Electron affinity
- aluminum (Al): 0.43 eV
- silicon (Si): 1.39 eV
- phosphorus (P): 0.75 eV
- sulfur (S): 2.08 eV